Calculated properties

Q: What does PBEsol give for ScZrTi2N5 (Cm)?
A: The ρ is 4.88 g/cm³.

Q: What does PET-OMAD, anharmonic (SCPH), at 300 K (on a structure that the potential relaxed and DFT didn't) give for KBeH3 (Pnma) (temperature: 300)?
A: The volume at room temperature from SCPH with a machine-learned potential is 13.66 Å^3/atom.
Experimentally, KBeH3 (P21/c) has a volume of 16.82 Å³/atom (diffraction).